Calculations on AlGaSb2 (space group No. 156) with r²SCAN+rVV10 yield an E_f of -0.22 eV/atom. Calculations on C14H18N4 (space group Pc) with r²SCAN+rVV10 yield an E_f of -0.03 eV/atom. With r2SCAN, we obtain for MgGeN2 (space group R-3m) an E_f of -0.48 eV/atom. Calculations on Mg2ZrSnO6 (space group R3) with LDA (remark: doubtful: it includes the strain energy of another functional's geometry) yield an E_f of -2.95 eV/atom. Calculations on Cu3AsS3Se (space group No. 40) with WC (remark: doubtful: it includes the strain energy of another functional's geometry) yield an E_f of -0.20 eV/atom. Calculations on TaHfCa2Sb4 (space group No. 10) with MACE-MPA-0 (machine-learned potential) yield an E_f of -0.51 eV/atom. Calculations on Rh4Ce5 (space group No. 62) with r2SCAN yield an E_f of -0.70 eV/atom. With r2SCAN, we obtain for BiO2 (space group P21/c) an E_f of -1.08 eV/atom. Calculations on InAgPdNi (space group No. 47) with MACE-MPA-0 (machine-learned potential) yield an E_f of -0.15 eV/atom. With r²SCAN+rVV10, we obtain for WZn2O5 (space group No. 2) an E_f of -2.01 eV/atom. Calculations on PaV3O6 (space group R3) with r²SCAN+rVV10 yield an E_f of -2.95 eV/atom. With r²SCAN+U, we obtain for Li2GeVO5 (space group P4/nmm) an E_f of -2.31 eV/atom. Calculations on ZnLiRbO2 (space group No. 119) with r²SCAN+D3(BJ) yield an E_f of -1.73 eV/atom. Calculations on Au2Ca3Sb2 (space group No. 12) with r²SCAN+rVV10 yield an E_f of -0.93 eV/atom. Experiment gives CuInS2 (I-42d) a formation enthalpy of -222 kJ/mol (from 902 to 1,110 K, by Knudsen-cell mass spectrometry). Calculations on CuInS2 (space group R3m) with PBEsol yield an E_f of -0.46 eV/atom. Calculations on NiFe2 (space group No. 63) with LDA yield an E_f of 0.03 eV/atom. Calculations on Na2BaSnCl6 (space group R3) with r²SCAN+rVV10 yield an E_f of -2.07 eV/atom. With r²SCAN+D4, we obtain for Al4GaAs5 (space group No. 44) an E_f of -0.58 eV/atom. Calculations on Ta6InS8 (space group No. 147) with r2SCAN yield an E_f of -1.06 eV/atom. Calculations on RuNaK2Cl6 (space group No. 12) with r²SCAN+rVV10 yield an E_f of -1.68 eV/atom. With r2SCAN, we obtain for AuNbHf2 (space group No. 123) an E_f of -0.29 eV/atom. With r²SCAN+D3(BJ), we obtain for K3CsH4O4 (space group No. 1) (remark: doubtful: it includes the strain energy of another functional's geometry) an E_f of -1.46 eV/atom. With r2SCAN, we obtain for Mo3W2Ta (space group No. 123) an E_f of -0.10 eV/atom. With SevenNet-0 (machine-learned potential), we obtain for TiZrHf2N4 (space group No. 25) an E_f of -1.76 eV/atom. Measurements on TiAl3 (I4/mmm) find a formation enthalpy of -0.369 eV/atom. With RPA@PBEsol, we obtain for L12 TiAl3 (space group Pm-3m) (remark: doubtful: it includes the strain energy of another functional's geometry) an E_f of -0.36 eV/atom. Calculations on Sn2FeSr3O9 (space group No. 164) with r²SCAN+U yield an E_f of -2.40 eV/atom. In the lab, ScAu4 (I4/m) shows a formation enthalpy of -286.5 kJ/mol (high-temperature direct synthesis calorimetry). Calculations on ScAu4 (space group No. 87) with PET-MAD-S 1.6 (machine-learned potential) yield an E_f of -0.57 eV/atom. With r²SCANh, we obtain for ZnEu2Ge2OS6 (space group No. 113) an E_f of -1.46 eV/atom. In experiments on CaGeO3 (P-1), the formation enthalpy is -1280 kJ/mol (298 K, thermochemical tables). With PBE+D3, we obtain for orthorhombic CaGeO3 perovskite an E_f of -2.34 eV/atom. Calculations on Ba2CuO2Cl (space group R-3m) with r²SCAN+rVV10 yield an E_f of -2.38 eV/atom. With PBE, we obtain for Cu4KAsS4 (space group No. 4) an E_f of -0.38 eV/atom. With r2SCAN, we obtain for Y6Ca13F43 (space group No. 146) an E_f of -4.29 eV/atom.